First-principles data

Q: What does PBEsol give for Ba₂WO₄ in I4/mmm, tetragonal?
A: The volume is 15 Å³ per atom.

Q: What does r2SCAN+rVV10 give for C₂₆H₃₆Br₂N₄O₆ in P-1, triclinic?
A: The volume is 9 Å³ per atom.

Q: What does r2SCAN give for GdAu₂(SO₄)₄ in C2/m, monoclinic?
A: The volume is 14 Å³ per atom.

Q: What does r2SCAN give for LaNiPt in P-6m2, hexagonal?
A: The volume is 21 Å³ per atom.

Task: estimate the r2SCAN result for Pt₂Ag₃ in R-3m, rhombohedral.
Answer: volume 16 Å³ per atom

Q: What does r2SCAN+rVV10 give for Ac₄N₃ in R-3m, rhombohedral?
A: The volume is 25 Å³ per atom.

Q: What does r2SCAN give for Au₈GaAl₂ in C2/m, monoclinic?
A: The volume is 17 Å³ per atom.

Experimentally, unstrained KTaO3 (Pm-3m) has a volume of 12.69 Å³/atom (298 K, diffraction).
Task: estimate the r2SCAN result for KTaO3 in Pm-3m (-2.4% uniaxial strain along [001]).
Answer: volume 12 Å³ per atom

Task: estimate the r2SCAN result for Nb₅Ni₂ in I4/mmm, tetragonal.
Answer: volume 16 Å³ per atom

Q: What does PBEsol give for PtTi4Al5 in P4/m (-1.2% uniaxial strain along [001])?
A: The volume is 15 Å³ per atom.

Task: estimate the r2SCAN result for Ti₅Co₄Au in P4/mmm, tetragonal.
Answer: volume 14 Å³ per atom

When WCo3 (P63/mmc) is measured, the volume is 11.69 Å³/atom (diffraction).
Task: estimate the r2SCAN result for WCo3 in R-3m.
Answer: volume 11 Å³ per atom

Task: estimate the r2SCAN+rVV10 result for C₂₄H₂₄N₂O₂ in P-1, triclinic.
Answer: volume 9 Å³ per atom

Task: estimate the r2SCAN result for ScTiMo₄ in F-43m, cubic.
Answer: volume 17 Å³ per atom

Q: What does PBEsol give for AuNiS2 in P2/c?
A: The volume is 16 Å³ per atom.

Task: estimate the r2SCAN result for ScZr₂As in Cmcm, orthorhombic.
Answer: volume 21 Å³ per atom

Q: What does optB86b-vdW give for La₄ZrN₄ in R-3m, rhombohedral?
A: The volume is 19 Å³ per atom.

Task: estimate the rVV10 result for AlGa₃Sn₄S₄ in Pm, monoclinic (at 3 GPa) (remark: doubtful: the cells may differ in a second way, such as a distortion that only some of them made, so their differences needn't come from the stated change).
Answer: volume 23 Å³ per atom

Q: What does HSE06 give for Mn₂In in Cmcm, orthorhombic (remark: not the ground state; doubtful: it relaxed to a cell whose proportions differ from the given one's by over 8%)?
A: The volume is 19 Å³ per atom.

Q: What does r2SCAN give for LiHfRhGe in F-43m, cubic?
A: The volume is 15 Å³ per atom.

Task: estimate the SevenNet-0 (machine-learned potential) result for Ag₃SO₃F₃ in R3, rhombohedral.
Answer: volume 17 Å³ per atom

Task: estimate the MEAM (force field) result for Cu3Au-type PtNi₃ (-2% biaxial strain in the (110) plane).
Answer: volume 12 Å³ per atom

Task: estimate the HSE06+D3(BJ) result for Sn₃SSe₅ in R3, rhombohedral.
Answer: volume 24 Å³ per atom

Task: estimate the r2SCAN result for MnNi₃Ga in C2/c, monoclinic (remark: doubtful).
Answer: volume 12 Å³ per atom